Computed values

orthorhombic ZrCa7N6 (#72) by r²SCAN -> ΔE_hull 58 meV/atom, crystal binding energy relative to isolated atoms 4.63 eV atom⁻¹, crystallographic density D_x 3.13 g/cm3
rhombohedral Al3Ga5As8 (#160), R3m ordering, 25% unlike pairs by MS0 -> theoretical lowest direct bandgap 1.200 eV
trigonal Al2Ga4Zn3 (#156) by r²SCAN -> R(450 nm) 93 %, R(550 nm) 93 %, R(633 nm) 93 %, R(650 nm) 93 %
monoclinic Sn2Ti2NbS10 (#12), ultrathin sheet, layer count 2 by r²SCAN+D3(BJ) -> mean nearest-neighbor separation 2.439 angstrom, vertical distance between the top and bottom atoms 8.809 angstrom, average layer spacing d_avg 5.810 angstrom
hexagonal Rh3Th7 (#186) by HSE06+D3 -> volume per atom 25.5 Å3/atom [experimental value: volume 27.40 Å³/atom (diffraction)]
tetragonal BiTb2O2 (#139) by r²SCAN -> wavelength of the dip in R(λ) 510 nm, dip reflectivity R_dip 9 %
α-Al2S3 (P61), no spin by r²SCAN -> crystallographic density D_x 2.28 g/cm3, crystal binding energy relative to isolated atoms 4.45 eV atom⁻¹ [experimental value: Al2S3 (P61): density 2.32 g/cm³ (single crystal), cohesive energy 4.59 eV per atom (heats of formation)]
orthorhombic NbThN3 (#63) by r²SCAN -> effective electron mass in the c direction 0.34 m_0, effective mass of electrons along the crystallographic b axis 1.2 m_0, a-axis electron effective mass 2.5 m_0
CaAg6Sn2 (P4/mmm) by r²SCAN -> real part ε_1 of the complex permittivity for 633 nm light -7.8, imaginary part of the dielectric function at 633 nm 15
monoclinic Cu4Ge2SeSTe4 (#8) by PET-OMAD-S (machine-learned potential) -> formation energy -0.11 eV atom⁻¹
hexagonal Al3ZnMg3Ge2 (#189) by r²SCAN -> 4p-projected electron count per Ge site in the occupied bands 3.7, band center ε_4p − E_F of occupied Ge states -3.41 eV
C14H13N3O3 (Cc) by r²SCAN+rVV10 -> 2p-projected electron count per N site in the occupied bands 3.4, centroid of the occupied N 2p PDOS (E_VBM = 0) -5.27 eV
A15 SnNb3 by MACE-MPA-0 (machine-learned potential) (remark: without LO-TO splitting) -> ω_max(Γ) 148 cm⁻¹
LTO NiLa2O4, (010)-oriented surface, outermost layer O, subsurface La by r²SCAN+U -> surface energy per unit area 1.12 J m⁻²
tetragonal PtTi2 (#139) by LDA -> Debye temperature from elastic constants 366.8 K
Cd4SSe3 (Pmm2) by r²SCANh -> theoretical band gap 1.65 eV
orthorhombic AgCo2Ti5C5 (#51) by GGA-PBEsol (remark: the magnetic order is undecided) -> maximum local moment m_max 1.28 Bohr magnetons, μ_0M_s 0.24 T, absolute spin polarisation at the Fermi level 40 %, FM stabilisation energy against the most favourable competing order -1 meV per magnetic atom
tetragonal Ga2CuTe4 (#111) by r²SCAN+rVV10 -> plasma frequency ω_p 2.85 eV, Fermi velocity v_F (rms) 4.24 ×10⁵ m/s, ρλ 26.9 ×10⁻¹⁶ Ω m², min. plasma freq. 2.22 eV, largest principal value of ω_p 3.11 eV, ρλ product along the best axis 23.5 ×10⁻¹⁶ Ω m²
cubic perovskite MoBaO3 by TPSS -> mean density of states in a window of roughly ±0.2 eV centred on E_F 0.386 states/eV per atom
tetragonal GaAgAu2 (#123) by r²SCAN -> C11 119 GPa, C12 115 GPa, C13 112 GPa, C33 127 GPa, C44 17.9 GPa, C66 15.5 GPa
tetragonal NiMnCaAs2 (#119) by r²SCAN -> unscreened Drude plasma frequency ħω_p 3.51 eV, smallest principal Drude plasma energy ħω_p 3.30 eV, lowest plasmon frequency 16.40 eV, solar absorptivity of the opaque material 53 %, visible light transmittance of a 10 nm film 40 %, width of the hyperbolic frequency range 0.00 eV
tetragonal Ru2TaHf3 (#123) by r²SCAN -> DOS(E_F) (with SOC) 0.66 per eV per atom, SOC-corrected cohesive energy 6.83 eV atom⁻¹
monoclinic ZrSi2O6 (#15), Si_Zr–Zr_Si double antisite, charge: 0 by r²SCAN -> formation energy of a close antisite pair 2.61 eV
monoclinic Na5P3O10 (#15) by r²SCAN -> closest P–O contact distance 1.50 angstrom, closest Na–O contact distance 2.28 angstrom